Simulation summary

We ran r²SCAN on Cd3MgS2Te2 (space group Pm) and found that its average volume per atom is 29.5 Å³/atom.
We ran r²SCAN on RhTa2Zr2 (space group I4/mmm) and found that its elastic modulus c11 is 232 GPa, its elastic modulus c12 is 124 GPa, its elastic modulus c13 is 127 GPa, its elastic modulus c33 is 236 GPa, its elastic modulus c44 is 59.9 GPa and its elastic modulus c66 is 57.6 GPa.
We ran r2SCAN and r2SCAN+rVV10 on HIO3 (space group P212121) (remark: signs depend on the cell's orientation) and found that its r52^el is -1.72 pm/V, its r63^el is -1.63 pm/V and its r41^el is -1.45 pm/V.
We ran r2SCAN+rVV10 shifted to the HSE06 gap on Au3KCs2As2 (space group R-3m) and found that its n_∞ is 2.74, its high-frequency dielectric constant ε_∞ is 7.50, its index of refraction n for 589 nm light is 3.41, its long-wavelength birefringence is 0.132, its refractive-index anisotropy at 589 nm is 0.371 and its photon energy at which the direct absorption coefficient reaches 1 μm⁻¹ is 2.22 eV.
We ran HSE06 on the O vacancy adjacent to a N substitutional on O (V_O–N_O) in HfSiO4 (space group I41/amd) (remark: the host may rearrange around N_O–v_O(+7); N_O–v_O(+7) may not be converged; N_O(+5) may not be converged; the host may rearrange around N_O(+5)) and found that its E_bind (N_O⁵⁺ + V_O²⁺ ⇌ (N_O–V_O)⁷⁺, positive if bound) is -2.10 eV.
We ran r2SCAN+rVV10 on BiEu2Rb2Sb (space group P4mm) and found that its in-plane (ab) hole effective mass is 34 m0.
We ran r²SCAN on Al4PdIr2La (space group R-3m) and found that its hyperbolic window width is 0.00 eV and its average imaginary part of the interband relative permittivity (800–2500 nm) is 39.
Experimentally, ZnGa2O4 (Fd-3m) has a Young's modulus of 227 GPa (polycrystal). When spinel ZnGa2O4 (space group Fd-3m) is calculated with r²SCAN, the elastic shear modulus is 87 GPa and the Young's modulus of elasticity is 228 GPa.